Q: What does r2SCAN+rVV10 give for GaTeCl [Pnnm] (remark: without LO-TO splitting)?
A: The highest-frequency Γ mode without LO–TO splitting is 369 cm-1.

Q: What does MACE-MPA-0 (machine-learned potential) give for MgCd5S3Te3 [P3m1] (remark: without LO-TO splitting)?
A: The highest-frequency Γ mode without LO–TO splitting is 322 cm-1.

Task: estimate the GGA-PBEsol result for HfTi2GeC4 [P3m1] (remark: without LO-TO splitting).
Answer: highest-frequency Γ mode without LO–TO splitting 702 cm-1

Q: What does GGA-PBEsol give for Hg2CdSTe2 [I-4m2] (remark: without LO-TO splitting)?
A: The highest-frequency Γ mode without LO–TO splitting is 215 cm-1.

Task: estimate the r²SCAN result for SnO(SeO3) [Ima2] (remark: without LO-TO splitting).
Answer: highest-frequency Γ mode without LO–TO splitting 885 cm-1

Q: What does r²SCAN give for BaRu2Xe5F22 [Fmmm] (remark: without LO-TO splitting)?
A: The highest-frequency Γ mode without LO–TO splitting is 657 cm-1.

Q: What does GGA-PBEsol give for Ba2ScNbO6 [Amm2] (-4.5% (010) biaxial strain) (remark: without LO-TO splitting)?
A: The highest-frequency Γ mode without LO–TO splitting is 860 cm-1.

Task: estimate the r2SCAN+D3(BJ) result for InGaB2N4 [I-42m] (remark: without LO-TO splitting).
Answer: highest-frequency Γ mode without LO–TO splitting 913 cm-1

Q: What does r²SCAN give for B19 WIr (-2.25% (010) biaxial strain) (remark: without LO-TO splitting)?
A: The highest-frequency Γ mode without LO–TO splitting is 208 cm-1.

Task: estimate the optB88-vdW result for AuPt2Zn [P4/mmm] (remark: without LO-TO splitting).
Answer: highest-frequency Γ mode without LO–TO splitting 178 cm-1

Q: What does GGA-PBEsol give for BaPb2SnTe4 [P4/mmm] (remark: without LO-TO splitting)?
A: The highest-frequency Γ mode without LO–TO splitting is 141 cm-1.

Q: What does HSE give for V3Mo2 [R-3m] (under uniaxial strain of -1.5% in the [0001] direction) (remark: without LO-TO splitting)?
A: The highest-frequency Γ mode without LO–TO splitting is 286 cm-1.

Q: What does HSEsol give for NdZnSbO [P4/nmm] (remark: without LO-TO splitting)?
A: The highest-frequency Γ mode without LO–TO splitting is 454 cm-1.

Task: estimate the r2SCAN+rVV10 result for ordered In0.75Al0.25As [P-43m] (remark: without LO-TO splitting).
Answer: highest-frequency Γ mode without LO–TO splitting 334 cm-1

Task: estimate the r2SCAN-L result for cubic Cu3N (remark: without LO-TO splitting).
Answer: highest-frequency Γ mode without LO–TO splitting 640 cm-1
Experimentally, Cu3N (cubic anti-ReO3, Pm-3m) has a highest zone-centre phonon of 629.1 cm⁻¹ (film, FTIR reflectivity and transmissivity).

Q: What does r²SCAN give for type-IV clathrate Si [P6/mmm] (remark: without LO-TO splitting)?
A: The highest-frequency Γ mode without LO–TO splitting is 507 cm-1.
When Si (diamond, Fd-3m) is measured, the highest zone-centre phonon is 15.56 THz, or 519 cm⁻¹ (Raman spectroscopy).

Task: estimate the GGA-PBEsol result for TiNi2 [Fd-3m] (remark: without LO-TO splitting).
Answer: highest-frequency Γ mode without LO–TO splitting 419 cm-1

Task: estimate the SevenNet-l3i5 (machine-learned potential) result for AuInSb [P3m1] (remark: without LO-TO splitting).
Answer: highest-frequency Γ mode without LO–TO splitting 114 cm-1

Q: What does r²SCAN give for pyrophanite (MnTiO3) (remark: without LO-TO splitting)?
A: The highest-frequency Γ mode without LO–TO splitting is 668 cm-1.
Measurements on it find a highest zone-centre phonon of 684 cm⁻¹ (ilmenite, ceramic, 300 K, Raman spectroscopy).

Q: What does HSE give for Ti4GaGe [P-6m2] (on the lattice of Ti4GaSn) (remark: without LO-TO splitting)?
A: The highest-frequency Γ mode without LO–TO splitting is 290 cm-1.

Q: What does r²SCAN give for NiAs-type BaO [P6_3/mmc] (+1% (10-10) biaxial strain) (remark: without LO-TO splitting)?
A: The highest-frequency Γ mode without LO–TO splitting is 426 cm-1.
Experimentally, unstrained BaO (Fm-3m) has a highest zone-centre phonon of 146 cm⁻¹ (infrared TO mode).

Task: estimate the rev-vdW-DF2 result for Cl [Cmce] (pressure: 3 GPa) (remark: without LO-TO splitting).
Answer: highest-frequency Γ mode without LO–TO splitting 447 cm-1
Measurements on Cl (Cmce) at ambient pressure find a highest zone-centre phonon of 539 cm⁻¹ (Raman spectroscopy).

Task: estimate the MACE-MPA-0 (machine-learned potential) result for Sc2MnAuC [P4/mmm] (at 6 GPa) (remark: not the ground state; without LO-TO splitting).
Answer: highest-frequency Γ mode without LO–TO splitting 616 cm-1

Task: estimate the r²SCAN result for B5N3As2 [Imm2] (remark: without LO-TO splitting).
Answer: highest-frequency Γ mode without LO–TO splitting 1053 cm-1

Task: estimate the r²SCAN result for monoclinic NiP2 (remark: without LO-TO splitting).
Answer: highest-frequency Γ mode without LO–TO splitting 470 cm-1

Q: What does r²SCAN give for cubic Ni4N (-1.6% (001) biaxial strain) (remark: without LO-TO splitting)?
A: The highest-frequency Γ mode without LO–TO splitting is 657 cm-1.

Task: estimate the r²SCAN result for Ba2CaB2S6 [C2/m] (remark: without LO-TO splitting).
Answer: highest-frequency Γ mode without LO–TO splitting 839 cm-1

Task: estimate the SevenNet-0 (machine-learned potential) result for V3Ru2 [P4/mmm] (remark: without LO-TO splitting).
Answer: highest-frequency Γ mode without LO–TO splitting 256 cm-1

Q: What does r²SCAN give for Ga3AlPAs3 [P3m1] (remark: without LO-TO splitting)?
A: The highest-frequency Γ mode without LO–TO splitting is 383 cm-1.

Q: What does MS2 give for ZnSe (remark: without LO-TO splitting)?
A: The highest-frequency Γ mode without LO–TO splitting is 206 cm-1.
In the lab, ZnSe (F-43m) shows a highest zone-centre phonon of 207 cm⁻¹ (zincblende, Raman scattering).

Task: estimate the r2SCAN+rVV10 result for Hg4Te2SeS [I-42m] (remark: has imaginary modes; without LO-TO splitting).
Answer: highest-frequency Γ mode without LO–TO splitting 237 cm-1

Q: What does r²SCAN give for Ba3Ti2S6 [I4/mmm] (+0.5% (001) biaxial strain) (remark: doubtful; without LO-TO splitting)?
A: The highest-frequency Γ mode without LO–TO splitting is 381 cm-1.